Computed values

Formula  Space group  Case  Functional  Remark  Result  measured
trigonal FeBaTeO₆  P312, #149  -  DFT (PBEsol)  -  largest spin moment on one atom 1.631 μB  -
monoclinic FePSe₄  C2/m, #12  -  hybrid DFT (HSE06)  -  largest spin moment on one atom 1.396 μB  -
CuCrTe2  R-3m  -  hybrid DFT (HSE06)  -  largest spin moment on one atom 3.388 μB  -
double perovskite CrSr₂SbO₆  C2/m, #12  ↑↑↓ spin order  PBEsol+U  -  largest spin moment on one atom 2.630 μB; energy relative to the parallel start 2.751 meV per Cr atom  CrSr2SbO6 (P-1): ordered moment 2.368 μB (for Cr, 2 K, neutron powder diffraction)
MnTe  P63mc  on the lattice of CdTe  hybrid DFT (HSE06)  -  largest spin moment on one atom 4.758 μB  unstrained MnTe (NiAs type, P63/mmc): ordered moment 5 μB (for Mn)
tetragonal MnFr₂I₂Cl₄  I4/mmm, #139  -  MGGAC  -  largest spin moment on one atom 3.406 μB  -
trigonal PdCo₆Fe  P3m1, #156  (112̄0)-oriented surface, 6.3 Å thin film  HSE12  -  largest spin moment on one atom 3.283 μB  -
monoclinic VCa₅O₆  C2/m, #12  +2% [010] uniaxial strain  AM05  not the ground state  largest spin moment on one atom 2.429 μB; energy relative to the unstrained cell 2.869 meV/atom; uniaxial stress, positive in tension 3.730 GPa  -
trigonal AmLaI₆  P3̄, #147  (2,2) superlattice  v2-sregTM  -  largest spin moment on one atom 6.255 μB  -
natisite-type TiNa₂GeO₅  -  neutral H at an interstitial site (Hᵢ), 36-atom simulation cell  DFT (r2SCAN)  doubtful: differences from other cells or methods may come from unequal k-meshes, smearings or other settings  largest spin moment on one atom 0.648 μB  -
Cr4SnS8  F-43m  spins up-up-down-down  PBEsol+SOC  -  largest spin moment on one atom 2.587 μB; largest orbital moment on one atom, in size 0.022 μB; energy relative to the parallel start 15.72 meV per Cr atom  -
rhombohedral IrSr₄O₆  R3̄c, #167  -  DFT (r2SCAN)  -  largest spin moment on one atom 0.611 μB  -
Cu4NiSi2S7  C2  -  hybrid DFT (HSE06)  -  largest spin moment on one atom 1.495 μB  -
triclinic InMnAgS₃  P1, #1  (001) biaxial strain, ε = +1%  Hartree-Fock  -  largest spin moment on one atom 4.777 μB; energy relative to the unstrained cell 1.406 meV/atom; mean in-plane stress, positive in tension 0.846 GPa  -
UV2O6  C2/m  -  DFT (r2SCAN)  -  largest spin moment on one atom 1.403 μB  -
WV2O6  P42/mnm  -  HSEsol  -  largest spin moment on one atom 1.620 μB  ordered moment 0.9 μB (for V, neutron powder diffraction)
orthorhombic WZr₃N₆  Cmc2₁, #36  neutral Zr vacancy (V_Zr) (site 1 of 2), 40-atom simulation cell  DFT (r2SCAN)  -  largest spin moment on one atom 0.604 μB  -
tetragonal CoAg₂I₄  P4̄2m, #111  ↑↑↓ spin order  TM  -  largest spin moment on one atom 2.390 μB; energy relative to the parallel start -3.733 meV per Co atom  -
VPt2Al4  R-3m  +3% uniaxial strain along [1-100]  DFT (PBEsol)  not the ground state; doubtful: the result may have an error that comes from the set-up or the analysis  largest spin moment on one atom 1.991 μB  -
orthorhombic SnVO₄  Pmn2₁, #31  -  HISS  -  largest spin moment on one atom 0.838 μB  -
spinel Ni₂GeO₄  -  (001) biaxial strain, ε∥ = +2%, ε⊥ = 0  DFT (PBEsol)  -  largest spin moment on one atom 1.566 μB; energy relative to the unstrained cell 10.72 meV/atom; mean in-plane stress, positive in tension 8.312 GPa  unstrained Ni2GeO4 (cubic, Fd-3m): ordered moment 2.2 μB (for Ni, 4.2 K)
monoclinic AlNbO4  C2/m  Zr substituting for Al, 1 in 6  DFT (r2SCAN)  doubtful  largest spin moment on one atom 0.319 μB  -
cubic NbCrSr₂O₆  Fm3̄m, #225  antiferromagnetic order between adjacent (111) planes  hybrid DFT (HSE06)  -  largest spin moment on one atom 2.791 μB  -
AgCoCl3  Cmc21  -  EV93  not the ground state  largest spin moment on one atom 2.518 μB  -